Calculated properties

According to PBEsol+DMFT, CoRh<sub>2</sub>Pt (#119) has a γ<sub>el</sub> of 37.740 mJ/(mol K²).

According to r²SCAN, SrMo<sub>6</sub>S<sub>8</sub> (#148) has a formation energy relative to the convex hull of 0.0 meV per atom, a cohesive energy E<sub>c</sub> of 5.00 eV per atom, a total DOS at the Fermi energy of 0.36 per eV per atom, a γ<sub>band</sub> of 12.9 mJ/(mol K²) and a mass per unit volume of 5.25 g cm⁻³.

At the r²SCAN level, Ba<sub>2</sub>SbO<sub>5</sub> (#62) shows a formation energy relative to the convex hull of 104 meV per atom, a cohesive energy E<sub>c</sub> of 4.85 eV per atom, a total DOS at the Fermi energy of 0.47 per eV per atom, a γ<sub>band</sub> of 8.80 mJ/(mol K²), a mass per unit volume of 6.26 g cm⁻³ and a formation energy per atom including spin-orbit coupling of -2.242 eV per atom.

According to r²SCAN, CaVO<sub>3</sub> (#12) has a formation energy relative to the convex hull of 7 meV per atom, a cohesive energy E<sub>c</sub> of 6.07 eV per atom, a total DOS at the Fermi energy of 0.29 per eV per atom, a γ<sub>band</sub> of 3.35 mJ/(mol K²) and a mass per unit volume of 4.32 g cm⁻³. Experimentally, CaVO3 (Pnma) has a Sommerfeld coefficient of 9.25 mJ/(mol K²) (below 20 K, by heat-pulse calorimetry, on a polycrystal). Experimentally, CaVO3 (perovskite type, Pnma) has a density of 4.291 g/cm³ (X-ray cell volume).

According to r²SCAN, Y<sub>2</sub>CoAgC (#123) has a formation energy relative to the convex hull of 0.0 meV per atom, a cohesive energy E<sub>c</sub> of 5.07 eV per atom, a total DOS at the Fermi energy of 0.43 per eV per atom, a γ<sub>band</sub> of 5.00 mJ/(mol K²) and a mass per unit volume of 6.46 g cm⁻³.

According to r²SCAN, Ca3LaIr8 (P3m1) has a formation energy relative to the convex hull of 11 meV per atom, a cohesive energy E<sub>c</sub> of 6.19 eV per atom, a total DOS at the Fermi energy of 0.60 per eV per atom, a γ<sub>band</sub> of 17.0 mJ/(mol K²), a mass per unit volume of 13.75 g cm⁻³ and a formation energy per atom including spin-orbit coupling of -0.595 eV per atom.

At the r²SCAN level, Ti7Sn4 (R-3m) shows a formation energy relative to the convex hull of 30 meV per atom, a cohesive energy E<sub>c</sub> of 4.52 eV per atom, a total DOS at the Fermi energy of 0.54 per eV per atom, a γ<sub>band</sub> of 14.0 mJ/(mol K²), a mass per unit volume of 6.37 g cm⁻³ and a formation energy per atom including spin-orbit coupling of -0.357 eV per atom.

According to r²SCAN+rVV10, Sr8N4S (F-43m) has a S<sub>vib</sub>(50 K) of 55 J/(mol K), a S<sub>vib</sub>(100 K) of 156 J/(mol K), a S<sub>vib</sub>(200 K) of 321 J/(mol K), a S<sub>vib</sub>(298 K) of 436 J/(mol K), a S<sub>vib</sub>(600 K) of 653 J/(mol K) and a S<sub>vib</sub>(1000 K) of 816 J/(mol K).

According to r²SCAN, La<sub>4</sub>Zn<sub>5</sub>Ge<sub>6</sub> (#36) has a formation energy relative to the convex hull of 9 meV per atom, a cohesive energy E<sub>c</sub> of 3.76 eV per atom, a total DOS at the Fermi energy of 0.10 per eV per atom, a γ<sub>band</sub> of 3.5 mJ/(mol K²) and a mass per unit volume of 6.54 g cm⁻³.

According to r²SCAN+rVV10, chalcopyrite CdGeAs<sub>2</sub> (#122) has a volume V at T = 300 K of 25.09 Å³/atom, a crystal density (300 K) of 5.54 g cm⁻³, a static-lattice bulk modulus of 64 GPa, a bulk modulus at 0 K of 63 GPa, a bulk modulus at 300 K of 62 GPa and a constant-pressure heat capacity at 300 K of 94.4 J/(mol K). When it is measured, the density is 5.6 g/cm³ (crystalline state), the bulk modulus is 69.9 GPa (from the measured elastic constants of Hailing et al. 1982) and the heat capacity is 96 J/(mol K).

According to r²SCAN+rVV10, Ra2SrN2 (P-3m1) has a formation energy relative to the convex hull of 17 meV per atom, a cohesive energy E<sub>c</sub> of 3.51 eV per atom, a total DOS at the Fermi energy of 0.06 per eV per atom, a γ<sub>band</sub> of 0.65 mJ/(mol K²), a mass per unit volume of 7.02 g cm⁻³ and a formation energy per atom including spin-orbit coupling of -0.552 eV per atom.

At the GGA-PBEsol level, chalcopyrite MgSiN<sub>2</sub> shows a min. optical phonon freq. at Γ (imag. as negative) of 292.0 cm-1, an α<sub>V</sub>/3 (300 K) of 3.182 ppm/°C, a macroscopic Grüneisen parameter at 300 K of 0.704, a constant-pressure heat capacity (Cp) at 300 K of 61.84 J/(mol K) and an entropy (298.15 K) of 45.48 J/(mol K). Measurements on MgSiN2 (Pna21) find a linear thermal expansion coefficient of 3.82 10⁻⁶/K (polycrystal, 300 K) and a heat capacity of 61.72 J/(mol K) (polycrystal, 300 K, adiabatic calorimetry).

At the r²SCAN level, BaY<sub>2</sub>O<sub>4</sub> (#227) shows a S<sub>vib</sub>(50 K) of 13.3 J/(mol K), a S<sub>vib</sub>(100 K) of 44.8 J/(mol K), a S<sub>vib</sub>(200 K) of 112.0 J/(mol K), a S<sub>vib</sub>(298 K) of 165.9 J/(mol K), a S<sub>vib</sub>(600 K) of 277.2 J/(mol K) and a S<sub>vib</sub>(1000 K) of 364.0 J/(mol K).

According to r²SCAN+rVV10, CsCd<sub>4</sub>P<sub>3</sub> (#123) has a S<sub>vib</sub>(50 K) of 65.6 J/(mol K), a S<sub>vib</sub>(100 K) of 148.0 J/(mol K), a S<sub>vib</sub>(200 K) of 261.6 J/(mol K), a S<sub>vib</sub>(298 K) of 336.0 J/(mol K), a S<sub>vib</sub>(600 K) of 472.0 J/(mol K) and a S<sub>vib</sub>(1000 K) of 572.8 J/(mol K).

According to PBEsol+DMFT, NiPdIn<sub>4</sub> (#123) has a γ<sub>el</sub> of 6.630 mJ/(mol K²).

At the PBEsol+DMFT level, HfZrV<sub>6</sub>N<sub>8</sub> (#69) shows a γ<sub>el</sub> of 45.25 mJ/(mol K²).

According to PBEsol+DMFT, Ba<sub>2</sub>TaNbO<sub>6</sub> (#51) (SL with (m, n) = (2, 2)) has a γ<sub>el</sub> of 8.98 mJ/(mol K²).

At the r²SCAN level, Ti<sub>2</sub>PtCu (#123) shows a formation energy relative to the convex hull of 61 meV per atom, a cohesive energy E<sub>c</sub> of 5.29 eV per atom, a total DOS at the Fermi energy of 0.84 per eV per atom, a γ<sub>band</sub> of 7.92 mJ/(mol K²), a mass per unit volume of 9.94 g cm⁻³ and a formation energy per atom including spin-orbit coupling of -0.551 eV per atom.

At the r²SCAN level, Fe6CoGe (R-3m) shows a formation energy relative to the convex hull of 20 meV per atom, a cohesive energy E<sub>c</sub> of 4.66 eV per atom, a total DOS at the Fermi energy of 0.54 per eV per atom, a γ<sub>band</sub> of 10.24 mJ/(mol K²) and a mass per unit volume of 8.20 g cm⁻³.

According to PET-MAD, harmonic, on a structure that the potential relaxed and DFT didn't, Sr3ZrSe5 (C2/m) has a MLIP ratio of the top to the bottom of the first phonon gap (1 if gapless) of 1, a zero-point energy from a machine-learned potential of 23.2 meV per atom and a MLIP vibrational entropy S<sub>vib</sub> at 298 K of 360.0 J/(mol K).

According to PBEsol+DMFT, V<sub>5</sub>Pt (#65) (constrained to the V<sub>5</sub>Ni lattice) has a γ<sub>el</sub> of 14.502 mJ/(mol K²).

At the r²SCAN level, Zr<sub>4</sub>InGaN<sub>2</sub> (#187) shows a formation energy relative to the convex hull of 36 meV per atom, a cohesive energy E<sub>c</sub> of 5.94 eV per atom, a total DOS at the Fermi energy of 0.29 per eV per atom, a γ<sub>band</sub> of 5.36 mJ/(mol K²) and a mass per unit volume of 7.14 g cm⁻³.

According to r²SCAN, antiperovskite Mn3ZnN (Pm-3m) has a S<sub>vib</sub>(50 K) of 7.5 J/(mol K), a S<sub>vib</sub>(100 K) of 34.5 J/(mol K), a S<sub>vib</sub>(200 K) of 87.5 J/(mol K), a S<sub>vib</sub>(298 K) of 127.5 J/(mol K), a S<sub>vib</sub>(600 K) of 207.0 J/(mol K) and a S<sub>vib</sub>(1000 K) of 269.0 J/(mol K).

At the r²SCAN level, lautite (CuAsS) shows a formation energy relative to the convex hull of 0.0 meV per atom, a cohesive energy E<sub>c</sub> of 3.48 eV per atom, a total DOS at the Fermi energy of 0.016 per eV per atom, a γ<sub>band</sub> of 0.12 mJ/(mol K²) and a mass per unit volume of 4.90 g cm⁻³. When CuAsS (lautite, Pna21) is measured, the density is 4.9 g/cm³.

According to r²SCAN, ZrTaC (C2/m) has a formation energy relative to the convex hull of 69 meV per atom, a cohesive energy E<sub>c</sub> of 7.74 eV per atom, a total DOS at the Fermi energy of 0.58 per eV per atom, a γ<sub>band</sub> of 4.11 mJ/(mol K²), a mass per unit volume of 10.23 g cm⁻³ and a formation energy per atom including spin-orbit coupling of -0.662 eV per atom.

According to GGA-PBEsol, Ti<sub>3</sub>Cu (#223) has a min. optical phonon freq. at Γ (imag. as negative) of 133.0 cm-1, an α<sub>V</sub>/3 (300 K) of 9.583 ppm/°C, a macroscopic Grüneisen parameter at 300 K of 1.444, a constant-pressure heat capacity (Cp) at 300 K of 97.56 J/(mol K) and an entropy (298.15 K) of 122.16 J/(mol K).

According to r²SCAN, harmonic, at constant volume, Ta3Ru (P4/nmm) has a constant-volume heat capacity at 298 K (r2SCAN, harmonic approximation) of 95.2 J/(mol K).

According to r²SCAN, Fe3Co4 (R-3m) has a formation energy relative to the convex hull of 21 meV per atom, a cohesive energy E<sub>c</sub> of 4.87 eV per atom, a total DOS at the Fermi energy of 0.46 per eV per atom, a γ<sub>band</sub> of 7.56 mJ/(mol K²) and a mass per unit volume of 8.44 g cm⁻³.

At the PBEsol+DMFT level, Rh<sub>6</sub>CuNiAl<sub>4</sub> (#139) (under biaxial strain of -0.75% in the (100) plane) shows a γ<sub>el</sub> of 30.01 mJ/(mol K²).

According to PBEsol+DMFT, BaRh<sub>2</sub>Sn (#166) has a γ<sub>el</sub> of 8.164 mJ/(mol K²).

At the PBEsol+DMFT level, Y<sub>2</sub>TaNbSn<sub>2</sub> (#115) (applied [110]–[001] shear of +4.5%) shows a γ<sub>el</sub> of 19.038 mJ/(mol K²).

According to r²SCAN, ScNbZn<sub>4</sub> (#216) has a formation energy relative to the convex hull of 56 meV per atom, a cohesive energy E<sub>c</sub> of 2.99 eV per atom, a total DOS at the Fermi energy of 0.32 per eV per atom, a γ<sub>band</sub> of 4.56 mJ/(mol K²) and a mass per unit volume of 7.01 g cm⁻³.